DFT (r2SCAN) predicts that hafnium molybdenum nitride (HfMoN) (P3m1, No. 156) has a bulk modulus of 237 GPa.
DFT (r2SCAN) gives YMg2Ni9 (R-3m) a bulk modulus of 149 GPa.
PET-OMAD-S (machine-learned potential) predicts that strontium lead selenide (Sr3PbSe4) (Pm-3m, No. 221) has a bulk modulus of 44 GPa.
RPBE gives CsCl-type NiAl a bulk modulus of 152 GPa. Experimentally, it has a bulk modulus of 166 GPa.
DFT (PBEsol) gives strontium nitride (Sr2N) (R-3m, No. 166) a bulk modulus of 27 GPa. Experiment gives Sr2N (R-3m) a bulk modulus of 33 GPa (synchrotron powder XRD in a diamond-anvil cell at room temperature).
EAM (force field) predicts that the Ti-Mo-Cu compound TiMoCu2 (P-6m2, No. 187) (remark: doubtful: it relaxed to a cell whose proportions differ from the given one's by over 8%) has a bulk modulus of 88 GPa.
DFT (PBEsol) gives potassium sodium chloride (KNa2Cl3) (Immm, No. 71) a bulk modulus of 22 GPa.
r2SCAN+U predicts that MnFeF5·2H2O (Imma) has a bulk modulus of 57 GPa.
DFT (r2SCAN) gives gallium bismuth arsenide (Ga27BiAs26) (F-43m, No. 216) a bulk modulus of 71 GPa.
DFT (r2SCAN) gives β-BiNbO4 a bulk modulus of 88 GPa.
DFT (r2SCAN) gives MgHfF6 (R-3) a bulk modulus of 12 GPa.
DFT (PBEsol) gives hcp Pb (P63/mmc) a bulk modulus of 46 GPa. Experimentally, it has a bulk modulus of 46.63 GPa (hcp, high-pressure phase, extrapolated to zero pressure, diamond anvil XRD).